With r2SCAN, we obtain for Mg2Ti18Al4C15 in C2/m a D_calc of 4.25 g/cm3, a decomposition energy ΔE_d (compound minus competing phases) of 33 meV/atom, a cohesive energy of 6.37 eV per atom and a D(E_F) of 0.22 per eV per atom.

Calculations on Ba2Pt6SiB in R-3m with r2SCAN yield a calculated band gap in the presence of spin-orbit coupling of 0.00 eV.

With r2SCAN, we obtain for Ti3Zn2Al2 in Immm an electric field gradient V_zz at Zn of 4.02 ×10²¹ V/m², an EFG asymmetry (Zn) of 0.17, an absolute value of the nuclear quadrupole coupling constant of zinc of 11.9 MHz, a position of the highest-frequency peak in the zinc NQR spectrum of 3.53 MHz, an electric field gradient V_zz at Al of 2.37 ×10²¹ V/m² and an EFG asymmetry (Al) of 0.18.

In experiments on TiC (Fm-3m), the formation enthalpy is -184.1 kJ/mol (298.15 K, oxygen bomb calorimetry). Calculations on B1 titanium monocarbide with revTPSS yield a heat of formation of -0.97 eV per atom.

Calculations on TiNb5 in C2/m with r2SCAN (remark: metallic, and in good metals electrons carry most of the heat) yield a B/G ratio of 6.12, a longitudinal wave velocity of 5.00 km/s, a shear sound velocity of 1.83 km/s, a Debye sound velocity v_D of 2.08 km/s, a Debye temperature T_D of 237 K and a lower limit of lattice thermal conductivity of 0.70 W/(m·K).

With r2SCAN+rVV10 with HSE06 band edges, we obtain for the Pnma Ca2Si(001)/R-3c Al2O3(01-12) heterointerface a valence-band edge of Ca2Si above that of Al2O3 of 5.09 eV and a conduction-band edge of Ca2Si above that of Al2O3 of -2.43 eV.

With r2SCAN+U, we obtain for Y2MgMnO6 in P2_1/c a u_rms(Mn) along a at 298 K of 0.052 Å, a root mean square displacement (RMSD) of Mn along the crystallographic b axis at 298 K of 0.052 Å, a root mean square atomic displacement (Mn, ∥ c, 298 K) of 0.052 Å, a u_rms(O) along a at 298 K of 0.072 Å, a root mean square displacement (RMSD) of O along the crystallographic b axis at 298 K of 0.070 Å and a root mean square atomic displacement (O, ∥ c, 298 K) of 0.072 Å.

With r2SCAN+rVV10, we obtain for Ba5CrN5 in C2/m (at 600 K) a lattice thermal conductivity of 1.4 W/(m·K), a phonon thermal conductivity of the isotopically pure crystal of 1.4 W/(m·K), a phonon thermal conductivity for a grain size of 100 nm of 1.1 W/(m·K), a thermal diffusivity of the lattice of 0.89 mm²/s, an isochoric heat capacity Cv of 1.61 MJ/(m³ K) and a C_v-weighted anharmonic phonon linewidth as % of frequency of 5.8.

With r2SCAN, we obtain for Li4YPu3S8 in R-3m a magnetic moment on the plutonium atom of 4.72 μ_B.

With r2SCAN+U, we obtain for SrCo2O4 in P2_1/m (at 300 K) a 50% quantile of the κ_L-weighted phonon frequency distribution of 95 cm⁻¹ and a 90% quantile of the κ_L-weighted phonon frequency distribution of 295 cm⁻¹.

In the lab, MnTa2O6 (Pbcn) shows a volume of 11.71 Å³/atom (diffraction). Calculations on manganese tantalate in Pbcn with r2SCAN+U yield an atomic volume of 11.8 Å^3/atom.

In experiments on WSe2 (2H, P63/mmc), the band gap is 1.2 eV (bulk, indirect). Calculations on tungsten diselenide in R-3m with HSE06 yield a calculated VBM–CBM gap of 0.00 eV.